Y3ScO6 (space group Ia-3), Zr on Sc's site by r2SCAN with HSE06 band edges (remark: further charges may be stable) => transition level ε(+1/0) measured from the VBM 4.51 eV, transition level ε(+1/0) measured down from the CBM 0.86 eV
ScCmGe2O7 (space group C2) by DFT (r2SCAN) => calculated electronic band gap Eg with SOC included 2.86 eV
Ag2CdGeS4 (space group Pmn2_1) by hybrid DFT (HSE06) => calculated bandgap 1.76 eV [observed: Ag2CdGeS4 (orthorhombic, Pna2_1, Pna21): band gap 2.32 eV]
TiV5Cr6 (space group Immm) by DFT (r2SCAN) => plasma energy 4.74 eV, vF,rms 3.37 ×10⁵ m/s, product of resistivity and mean free path 8.68 ×10⁻¹⁶ Ω m², ħω_p,min 4.20 eV, max. plasma freq. 5.19 eV, resistivity–mean free path product along the best axis 6.92 ×10⁻¹⁶ Ω m²
Cu2O(SO4) (space group C2/m) by r2SCAN+U => magnetization M 0.00 μ_B/atom [observed: CuS0.5O2.5 (alloy, C2/m): saturation moment per atom 0.0575 μB (along b, 1.5 K, neutron diffraction)]
VTcSe4 (space group Cm) by r2SCAN+rVV10 => unscreened plasma energy of the conduction electrons 1.14 eV, minimum unscreened ħω_p over polarizations 0.56 eV, lowest plasmon frequency 7.40 eV, solar absorptance of an opaque sample 60 %, T_vis of a 10 nm film 34 %, hyperbolic spectral bandwidth Δ(ħω) 0.00 eV
Ba6Sn2OS (space group Fm-3m) by r2SCAN+rVV10 => reflection dip wavelength λ_dip 440 nm, reflectance at the dip 31 %
C9H9BrCuN5 (space group P-1) by r2SCAN+rVV10 => elastic tensor component C11 28.9 GPa, elastic tensor component C12 10.6 GPa, elastic tensor component C13 14.1 GPa, elastic tensor component C22 31.5 GPa, elastic tensor component C23 35.6 GPa, elastic tensor component C33 66.8 GPa
Na2RhH2F8 (space group C2/m) by r2SCAN shifted to the HSE06 gap => real part of the refractive index at 589 nm with the electric field 32° off the a axis 1.54, refractive index along the b axis at 589 nm 1.60, refractive index (589 nm, 57° from c) 1.60
RbCo(SeO4)2 (space group P-1) by r2SCAN+U => depth of the opposite-spin VBM below the overall VBM 0.05 eV, E_CBM(opposite spin) − E_CBM 2.81 eV
Sn4SeS5 (space group C2/m), at 300 K by r2SCAN+rVV10 (remark: metallic, and in good metals electrons carry most of the heat; the lattice part leaves out scattering by electrons, so may be too high) => a-axis lattice thermal conductivity of a single 100 nm grain 0.80 W m-1 K-1, grain-interior phonon thermal conductivity parallel to b at 100 nm grain size 2.0 W m-1 K-1, intragranular κ_lat along the c axis (grain size 100 nm) 0.54 W m-1 K-1
Zn3P2S8 (space group I-4m2) by an optimally tuned hybrid with spin-orbit coupling => calculated bandgap 2.79 eV [observed: Zn3P2S8 (P-4n2): band gap 3.12 eV (optical)]
TiWPtAl3 (space group Amm2) by DFT (PBEsol) => speed of sound (longitudinal, polycrystalline) 5.458 km s⁻¹, S-wave velocity of the polycrystalline material 2.953 km s⁻¹, Debye temperature from elastic constants 398.8 K
ScNi9Sn2 (space group P4/mmm) by DFT (r2SCAN) => n(Sc 3d) per atom summed over filled states 2.1, EF-referenced center of mass of the occupied Sc 3d partial DOS -2.51 eV, n(Ni 3d) per atom summed over filled states 8.9, EF-referenced center of mass of the occupied Ni 3d partial DOS -1.81 eV, n(Sn 5s) per atom summed over filled states 1.5, EF-referenced center of mass of the occupied Sn 5s partial DOS -8.58 eV
Mg6GaSi2 (space group Immm) by DFT (r2SCAN) => imaginary part of the interband dielectric function at 0.5 eV 95, imaginary part of the interband dielectric function at 0.75 eV 61, imaginary part of the interband dielectric function at 1 eV 44, imaginary part of the interband dielectric function at 1.25 eV 38, imaginary part of the interband dielectric function at 1.5 eV 37, imaginary part of the interband dielectric function at 2 eV 26
Ba3MgPt2O9 (space group P-3m1) by DFT (r2SCAN) => elastic tensor component C11 249 GPa, elastic tensor component C12 93.6 GPa, elastic tensor component C13 86.0 GPa, elastic tensor component C33 256 GPa, elastic tensor component C44 68.7 GPa, elastic tensor component C14 11.0 GPa
Au5ZnIn (space group Cmcm) by DFT (r2SCAN) => unscreened plasma energy of the conduction electrons 7.00 eV, minimum unscreened ħω_p over polarizations 6.72 eV, plasmonic quality factor −ε1/ε2 at 633 nm 0.96, solar absorptance of an opaque sample 25 %, T_vis of a 10 nm film 25 %, hyperbolic spectral bandwidth Δ(ħω) 0.00 eV
BiAs7S12 (space group Pm) by r2SCAN+D3(BJ) (remark: doubtful: the reference from which the result counts may be unsound) => formation energy per atom -0.22 eV atom⁻¹
Cu5Al (space group Cmmm) by DFT (r2SCAN) => plasma energy 8.21 eV, vF,rms 10.4 ×10⁵ m/s, product of resistivity and mean free path 7.78 ×10⁻¹⁶ Ω m², ħω_p,min 7.82 eV, max. plasma freq. 8.52 eV, resistivity–mean free path product along the best axis 7.17 ×10⁻¹⁶ Ω m²
Ti10Ga3Sb3 (space group P-62m), 121Sb Mössbauer spectroscopy by DFT (r2SCAN) => Sb IS vs. InSb 2.20 mm/s, e²qQ for Sb -4.73 mm/s, Sb-site Vzz 10.8 ×10²¹ V/m², asymmetry parameter η of the Sb EFG tensor 0.95
LuBrI2 (space group P2_1/m), -1.5% isotropic strain within the (010) plane by rVV10 => mean atomic volume 35.4 Å3/atom
Ti2WCu (space group P4/mmm) by DFT (PBEsol) => mean atomic volume 14.8 Å3/atom
Na2CeCuF8 (space group P-1) by r2SCAN+U => energy above the hull (EAH) 39 meV/atom, density ρ 4.16 g/cm^3
Y4Ga2O9 (space group P2_1/c), V_Ga defect, reduced coordinates (0.09, 0.67, 0.39), position 4e by r2SCAN with HSE06 band edges (remark: further charges may be stable) => transition level ε(0/-1) measured from the VBM 1.96 eV, transition level ε(0/-1) measured down from the CBM 3.38 eV, transition level ε(-1/-2) measured from the VBM 2.28 eV, transition level ε(-1/-2) measured down from the CBM 3.06 eV, transition level ε(-2/-3) measured from the VBM 2.52 eV, transition level ε(-2/-3) measured down from the CBM 2.82 eV